r2SCAN+rVV10 predicts that C20H14F4I2N4O2 (P-1) has a bulk modulus divided by modulus of rigidity of 2.44, a longitudinal wave velocity of 3.15 km s⁻¹, a shear wave velocity of 1.62 km s⁻¹, an average elastic wave velocity vm of 1.82 km s⁻¹, a ΘD of 241 K and a minimum lattice thermal conductivity of 0.70 W/m·K.
TM predicts that CaScIrPt (Amm2) has an average volume per atom of 19 Å³/atom.
HSE06 predicts that Ca2V2O7 (P-1) has a theoretical Eg^dir of 4.58 eV. Measurements on Ca2V2O7 (P-1) find a band gap of 2.67 eV (powder, UV-visible absorption edge).
r²SCAN gives C on Si's site next to Hf on Si's site in alpha-quartz SiO2 (P3221) (remark: C_Si–Hf_Si can rearrange into a lower defect) a metastable (0/1-) defect level above the top of the valence band of 5.86 eV.
r2SCAN with spin–orbit coupling gives holes in YBi2InO6 (P21/c) a Seebeck coefficient S at T = 600 K and doping concentration 1e+18 cm⁻³ of 796 uV/K, a Seebeck coefficient S at T = 600 K and doping concentration 1e+19 cm⁻³ of 598 uV/K, a Seebeck coefficient S at T = 600 K and doping concentration 1e+20 cm⁻³ of 399 uV/K and a Seebeck coefficient S at T = 600 K and doping concentration 1e+21 cm⁻³ of 201 uV/K.
BEEF-vdW gives a Ti_Ta center (site 3 of 3) in HfTa3C3 (R3m) (1 in 12) (remark: doubtful: it includes the strain energy of another functional's geometry) a substitutional energy of -0.1 eV.
r2SCAN shifted to the HSE06 gap predicts that PuMnBe2H8 (P-31m) has a no(589 nm) of 2.60 and a refractive index nc at 589 nm of 2.44.
r²SCAN gives CaMg6Ga (Amm2) a mean Bader charge on calcium atoms of 1.19 e and a mean Bader charge on gallium atoms of -2.58 e.
HSE06 predicts that a Sn_Ge[0] center (next to 5 S and 1 Se) in ordered Sn0.8Ge0.2S0.9Se0.1 (P1) (40-atom cell, from the pure elements) (remark: doubtful: it includes the strain energy of another functional's geometry) has a defect formation enthalpy ΔHf of -0.3 eV.
r²SCAN gives CaLa3O4Se3 (Amm2) a real part of the dielectric constant at a wavelength of 633 nm of -1.7 and an imaginary part of the dielectric function at 633 nm of 1.5.
r2SCAN+rVV10 with HSE06 band edges gives 1L antimonene supported on TaS2 (remark: this method failed a lab check: a barrier's change between two contacts, against spectra) an n-type Schottky barrier height of 1.644 eV and a p-type Schottky barrier height of -0.175 eV.
r2SCAN+rVV10 shifted to the HSE06 gap predicts that C10H22N4S2 (P21/c) has a static refractive index n(0) of 1.67, an electronic dielectric constant of 2.79, a n at 589 nm of 1.70, a Δn(λ → ∞) of 0.170, a birefringence Δn at 589 nm of 0.189 and a Vd of 35.